Fe2Ni2PdPt2 [C2/m] was studied in r²SCAN, where its formation energy equals -0.18 eV per atom.

YNiF6 [P-1] was studied in r2SCAN+U, where its volume equals 13.5 Å³ per atom.

Within r²SCAN, Nd2PdPb [P21/m] (remark: 4f moments left out) is found to have a net magnetic moment of 0.00 μB per atom.

TaWCr2C4 [C2/m] was studied in PBEsol, where its net magnetic moment equals 0.35 μB per atom.

Within r²SCAN, MgTi2Se4 [C2/m] is found to have a plasma frequency of 0.95 eV, a rms Fermi velocity of 1.68 ×10⁵ m/s, a resistivity times mean free path of 107 ×10⁻¹⁶ Ω m², a lowest plasma frequency of 0.68 eV, a highest plasma frequency of 1.20 eV and a resistivity times mean free path along best axis of 76.6 ×10⁻¹⁶ Ω m².

RaIn2Br6 [R3] was studied in SOGGA (remark: doubtful: it includes the strain energy of another functional's geometry), where its formation energy equals -1.26 eV per atom.

TiFeRhAl [F-43m] (at 600 K) was studied in r²SCAN, where its frequency below which heat is carried in 100 nm grains (50%) equals 152 cm-1 and its frequency below which heat is carried in 100 nm grains (90%) equals 279 cm-1.

Within r2SCAN+rVV10, HgInGaSe4 [I-4] is found to have a field gradient Vzz (In) of 2.39 ×10²¹ V/m², a field gradient's asymmetry (In) of 0.00, a quadrupole coupling size (In) of 44.7 MHz, a highest NQR line (In) of 7.45 MHz, a field gradient Vzz (Ga) of -1.37 ×10²¹ V/m² and a field gradient's asymmetry (Ga) of 0.00.

Within r²SCAN, Mg4Pt15Zn [P4/mmm] (remark: metallic, and in good metals electrons carry most of the heat) is found to have a bulk over shear modulus of 2.51, a longitudinal sound speed of 4.36 km/s, a transverse sound speed of 2.22 km/s, a mean sound speed of 2.49 km/s, a Debye temperature of 300 K and a minimum lattice thermal conductivity of 0.80 W/(m K).

Within r²SCAN, BaPt2CuGa4 [R-3m] is found to have a width of hyperbolic range of 0.00 eV and a mean interband ε2 from 800 to 2500 nm of 27.

Within r2SCAN with HSE06 band edges, Zr on La's site in La2ZnPdO6 [P21/c] (in equilibrium with the phases into which the crystal would decompose) (remark: further charges may be stable) is found to have a formation energy with Fermi level in mid gap of 1.71 eV.

Within r2SCAN+rVV10, Pt (111) in contact with rock salt-type LiCl (001) (remark: this method failed a lab check: a work of adhesion's change between two substrates) is found to have a work of separation of 0.520 J/m², a work of adhesion (at most twice the metal's surface energy) of 0.524 J/m² and a contact angle of 139 degrees.

Within HSE06 with spin–orbit coupling, MgS0.5Te0.5/InAs0.9375Sb0.0625 on MgS0.5Te0.5(110) (remark: this method failed a lab check: barrier for electrons) is found to have an electron barrier from the first layer into the second of -1.501 eV.

platinum(IV) sulfide (PtS2) [P63mc] was studied in r²SCAN, where its powder d equals 58.5 pm/V, its largest d with pump and harmonic polarised alike equals 73.1 pm/V and its Miller ratio equals 0.039 pm/V.

The point defect Si_Y in melt-quenched amorphous Y2O3 (avg. over sites) was studied in HSE06 (remark: this method failed its lab check; a learned potential made the glass; only 1 of 5 sites gave a value), where its effective correlation energy U (charge 0) equals -1.39 eV.

Within r²SCAN, a Gd4MgRh(100) slab [F-43m] (terminated by 2 Mg over Gd and 4 Gd and, on the other side, terminated by 2 Rh over 2 Gd) is found to have a mean surface energy of 1.06 J/m² and a mean tensile surface stress averaged over directions of 0.5 N/m.

TaMo7 [P4/mmm] was studied in SevenNet-0 (machine-learned potential), where its volume equals 16.2 Å³ per atom.

Within G₀W₀@r2SCAN (with r2SCAN's spin-orbit coupling added), Mg2ZnO3 [P-3m1] is found to have a computed excess of the least direct gap over the band gap by G0W0 with spin-orbit coupling of 0.12 eV.

Within r2SCAN+U, PbMnO3 [Pm-3m] is found to have a wavelength (dip in reflectance) of 680 nm and a reflectance (dip in reflectance) of 12 %.

Within r2SCAN+rVV10, LiBaGaSb2 [I-4m2] is found to have a field gradient Vzz (Sb) of -28.0 ×10²¹ V/m², a field gradient's asymmetry (Sb) of 0.42, a quadrupole coupling size (Sb) of 368 MHz and a highest NQR line (Sb) of 107 MHz.

GdPdZn2Al [Imm2] was studied in HSE06 (remark: without LO-TO splitting), where its highest zone-center phonon frequency equals 269 cm⁻¹.

RhPd2In6 [P-3m1] was studied in PBEsol, where its bulk modulus equals 97 GPa.

Within r²SCAN, Y4Ga2Sn5 [P2/m] is found to have an interband ε2 (0.5 eV) of 38, an interband ε2 (0.75 eV) of 30, an interband ε2 (1 eV) of 29, an interband ε2 (1.25 eV) of 35, an interband ε2 (1.5 eV) of 34 and an interband ε2 (2 eV) of 22.

orthorhombic barium disilicide (+1.5% equibiaxial strain in (010)) was studied in r²SCAN, where its volume equals 30.1 Å³ per atom. Measurements on unstrained BaSi2 (Pnma) find a volume of 29.03 Å³/atom (diffraction).